{"formula": "CuH6N2Cl2 (Cmcm, 44 atoms per cell, diffraction)", "source": "experimental", "unit cell volume [Å³]": 469.4}